| Compound | Symmetry | Case | Functional | Remark | Result | experimental value |
|---|---|---|---|---|---|---|
| As3Ge3K2 | Pnnm | - | HSE06 | - | calculated min. direct gap 1.84 eV; calculated band-gap energy (incl. SOC) 1.80 eV | - |
| As2SrZn2 | P-3m1 | - | r2SCAN | - | calculated E_gap 0.7 eV | - |
| C3HfSi2 | Pmm2 | - | PBEsol | doubtful: the gap is so narrow that the bands may be inverted | directionally averaged hole effective mass (harmonic mean) 1.275 m₀ | - |
| pyrite-type ZnSe2 | Pa-3 | - | r2SCAN | - | mean atomic volume 21 Å3/atom | - |
| Cl6CsCu2Rb2 | C2/m | - | r2SCAN | - | mean atomic spin moment of copper including its induced spin density 0.50 Bohr magnetons | - |
| Cs2Pb2NpS6 | C2/m | - | r2SCAN+rVV10 | - | E(VB) − E(VB−1) in the spin channel of the valence-band maximum 0.08 eV | - |
| BaCu4S3 | Pnma | - | r2SCAN shifted to the HSE06 gap | - | refractive index along the a axis at 589 nm 3.30; b-axis refractive index at 589 nm 3.34; c-axis refractive index at 589 nm 3.01 | - |
| AuCu2Pd | P4/mmm | - | r2SCAN | - | Pd 4d electron count per atom (filled states) 9.5; normalized first moment of the occupied Pd 4d projected density of states about EF -2.59 eV; Cu 3d electron count per atom (filled states) 9.8; normalized first moment of the occupied Cu 3d projected density of states about EF -2.26 eV; Au 5d electron count per atom (filled states) 9.7; normalized first moment of the occupied Au 5d projected density of states about EF -4.73 eV | - |
| At4MgPb | C2/m | - | r2SCAN+rVV10 | - | conduction-band mass along the layers 0.22 m₀; electron DOS mass mde 0.49 m₀; effective DOS Nc (T = 300 K) 8.5e+18 cm^-3; splitting between the lowest and second-lowest conduction bands 0.44 eV; valence-band hole effective mass 0.74 m₀; in-plane effective mass of holes 0.64 m₀ | - |
| hafnon (HfO4Si) | - | Si on the Hf site (Si_Hf) | r2SCAN | - | transition level ε(+1/0) measured from the VBM 0.08 eV; transition level ε(0/−1) measured from the VBM 4.33 eV; transition level ε(−1/−2) measured from the VBM 4.79 eV | - |
| KPu4Br8 | R-3m | - | r2SCAN+rVV10 | - | E_hull 26 meV/atom; cohesive energy of the solid 3.87 eV atom⁻¹; density ρ 6.31 g/cm3; SOC-corrected formation energy -1.687 eV atom⁻¹ | - |
| 2H-Te2V | - | - | r2SCAN+rVV10 | - | ΔHf -0.4 eV atom⁻¹ | - |
| CdO4Sr3 | Cmmm | - | r2SCAN | - | ΔHf -2.5 eV atom⁻¹ | - |
| C13H21BrN2O | P-1 | - | r2SCAN + SOC | - | spin-orbit-induced spin splitting in the valence band 0.00 meV; coefficient α of the SOC-induced valence-band spin splitting 0.00 eV Å; magnitude of the conduction-band spin splitting 0.00 meV; spin-splitting coefficient α for conduction electrons 0.00 eV Å | - |
| LaY3Hf4O14 | R-3m | -1% biaxial strain in the (0001) plane | r2SCAN | - | strain energy 3.226 meV/atom; average of the two in-plane principal stresses (tension taken as positive) -3.746 GPa | - |
| Br6CuPu | C2/m | - | r2SCAN+rVV10 | - | spontaneous magnetization 0.14 T | - |
| ilmenite NaNbO3 | - | -2% biaxial strain parallel to (0001) | r2SCAN | - | lowest ω_opt(Γ) (< 0 if imaginary) 165.0 1/cm; ⟨ε∞⟩ 3.738; directionally averaged long-wavelength refractive index 1.933; birefringence (ne − no) -0.375 | - |
| Ti2CSi | P63/mmc | +1.5% biaxial strain in the (0001) plane | PBEsol | - | mean atomic volume 13 Å3/atom | - |
| Al3CoSc2 | P63/mmc | - | r2SCAN | - | a-axis length 5.262 Å; c 8.234 Å; density ρ 3.865 g/cm3; mean nearest-neighbour distance 2.679 Å; shortest nearest-neighbor distance 2.544 Å | - |
| Mg4PdPt | C2/m | - | r2SCAN | - | maximum ρλ over the transport axes 12.0 ×10⁻¹⁶ Ω m² | - |
| O7P2RbTi | P21/c | - | r2SCAN+U shifted to the HSE06 gap | - | long-wavelength index of refraction 1.64; high-frequency dielectric constant ε∞ 2.67; optical constant n at 589 nm 1.65; optical anisotropy Δn in the long-wavelength limit 0.050; Δn at 589 nm 0.057; Vd 50 | - |
| Al9Co2Sr | P6/mmm | - | r2SCAN | metallic, and in good metals electrons carry most of the heat | electronic part of the thermal conductivity at 300 K derived from the electrical resistivity via the W–F law 60 W/mK; K/G 1.35; longitudinal sound velocity vL 7.11 km s⁻¹; shear wave velocity 4.34 km s⁻¹; vm 4.79 km s⁻¹; Debye temperature (ΘD) 551 K; glass limit of κ_lat 1.3 W/mK | Debye temperature = 436 K (calorimetric, relaxation calorimetry) |
| F5MoOTe2 | P-1 | - | HSE06 | - | calculated min. direct gap 1.67 eV | - |
| stannite Cu2HgSe4Sn | I-42m | - | r2SCAN | - | interband ε2 at 0.5 eV 5.2; interband ε2 at 0.75 eV 5.6; interband ε2 at 1 eV 6.2; interband ε2 at 1.25 eV 9.0; interband ε2 at 1.5 eV 10; interband ε2 at 2 eV 5.9 | - |